DFT results

Br6 Li1 Na2 U1 [#14]; r²SCAN+U; sizes of spin moments (with spin-orbit coupling, U): 2.67 μB; net spin moment (with spin-orbit coupling): 2.90 μB per formula unit
Fe1 In1 Na2 O4 [#10]; r²SCAN+U; hole mass (along b): 0.64 m_e
Ag1 La1 O3 [#57], at a temperature of 600 K; r²SCAN; lattice thermal conductivity within one 100 nm grain (a): 1.9 W/(m K); lattice thermal conductivity within one 100 nm grain (b): 2.1 W/(m K); lattice thermal conductivity within one 100 nm grain (c): 3.6 W/(m K)
Sr3CaCu2O6 [Cm]; r²SCAN; bulk modulus: 111 GPa
C28H34N8O8S2 [P-1]; r²SCAN+rVV10; mean Bader basin volume (C): 10.2 Å³; mean Bader basin volume (H): 5.0 Å³; mean Bader basin volume (O): 17.0 Å³; mean Bader basin volume (N): 16.3 Å³; mean Bader basin volume (S): 5.1 Å³
antiperovskite Sr3BiN, Te at the Bi position, at the allowed chemical potentials that minimize its formation energy; r²SCAN+rVV10 with HSE06 band edges; formation energy with Fermi level at valence band top (charge +1): -0.69 eV; formation energy with Fermi level at valence band top (charge 0): 0.22 eV
Ag1 La1 Zn3 [#63]; r²SCAN; wavelength (dip in reflectance): 400 nm; reflectance (dip in reflectance): 38 %
3C-SiC, defect pair of a Si vacancy defect and N at the C position; HSE06; net spin moment (charge +1): 0 μB; net spin moment (charge 0): 1 μB; net spin moment (charge -1): 2 μB
infinite-layer SrFeO2; r²SCAN+U; largest atomic moment: 3.38 μB; magnetisation: 0.00 T; lead of parallel spins over the best other order: -130 meV per magnetic atom; vs observed: ordered moment = 3.6 μB (for Fe, at 10 K, by neutron diffraction, on a powder)
Sc3Au4Si2 [C2/m]; r²SCAN; shear modulus: 49.1 GPa; Young's modulus: 130 GPa; Poisson ratio: 0.32; density: 9.95 g/cm³; hydrostatic bulk modulus: 112 GPa; universal anisotropy index: 0.44
ZnGaAlO4 [P4122]; r²SCAN; density: 5.44 g/cm³; energy above competing phases: 4 meV/atom; cohesive energy: 5.20 eV/atom
Ag3 Au1 Se2 [#155]; PBEsol; density of states within about 0.2 eV of the Fermi level: 0.068 states/eV per atom; shear modulus (Hill average): 11.09 GPa; Young's modulus (Hill average): 31.61 GPa; elastic constant C11: 72.23 GPa; elastic constant C12: 58.24 GPa; elastic constant C13: 58.48 GPa
MgZn4Ga4 [I4/mmm]; r²SCAN; absorption of a small sphere in water (400 to 700 nm): 4.1 μm²/μm³; absorption of a small sphere in water (700 to 1350 nm): 1.1 μm²/μm³
YTaO4 [Pmn21], neutral Y-on-Ta antisite, 24-atom cell; HSEsol; calculated widest gap near the Fermi level: 2.360 eV; calculated gap between filled and empty levels: 1.777 eV; net spin moment of the cell: 1.994 μB; largest spin moment on one atom: 0.654 μB; vs observed: YTaO4 (P2/c): optical gap = 5.1 eV (at an unstated temperature, from absorption and luminescence, on a powder)
Ba1 Ga1 Sn3 [#107]; r²SCAN; formation energy: -0.38 eV per atom
NbVF6 [Fm-3m]; r²SCAN+U (remark: has imaginary modes; without LO-TO splitting); highest zone-center phonon: 604 cm⁻¹